Compound, Symmetry, Case, Theory, Volume per atom [Å³/atom], measured
CrAsS₄, C2/m, started as C2/m (form 1), r²SCAN+rVV10, 21.0, -
SrCd2As2, P-3m1, -, r²SCAN+rVV10, 25.4, -
Pd4Pt3P2, P-1, -, DFT (r2SCAN), 15.5, -
GaInAsSb, P4mm, -, MACE-MPA-0 (machine-learned potential), 26.7, -
PbTa₂, I4/mmm, -, optB88-vdW, 20.2, -
AlZn₂Ti₂, I4/mmm, -, DFT (r2SCAN), 15.3, -
BaCaS2, R-3m, -, PBEsol+D3(BJ), 25.8, -
Rh₇Mg, Fm3̄m, -, DFT (r2SCAN), 13.9, -
AlRb₂CsSb₂, Ibam, -, r²SCAN+rVV10, 41.9, -
GaMn₆Ge, P4/mmm, +2% biaxial strain in the (100) plane, DFT (r2SCAN), 13.6, -
VHf₂Si₂, P4/mbm, -, DFT (r2SCAN), 16.5, -
InPt₂Sr₅, I4/mcm, -, DFT (r2SCAN), 33.0, -
Nb2V3P2, C2/m, -, DFT (r2SCAN), 14.1, -
In₅Au, P4/mmm, -, PET-OMat-S (machine-learned potential), 25.8, -
GdPdTl, P-62m, -, DFT (r2SCAN), 22.6, volume = 22.09 Å³/atom (diffraction)
CoRh₄Si₂, R3̄m, spins parallel, DFT (PBEsol), 13.2, -
CdEr₂S₄ spinel, -, -, MS2, 24.6, volume = 24.42 Å³/atom (diffraction)
NiMgGe₃As₄, P1̄, -, r²SCAN+rVV10, 21.0, -
BeZr, Cmcm, -, DFT (r2SCAN), 16.2, -
RaHfAs₂O₈, C2/m, -, DFT (r2SCAN), 16.5, -
CeScSi-type TiTbGe, -, -, DFT (r2SCAN), 21.2, TiTbGe (P4/nmm): volume = 21.07 Å³/atom (diffraction)
Bi₂Y₃Se, Immm, -, r²SCAN+rVV10, 28.6, -
Sc2MoIr5B2, P4/mbm, -, DFT (r2SCAN), 13.8, -
Ir₆LaGe₃Si, P6̄m2, -, DFT (r2SCAN), 15.7, -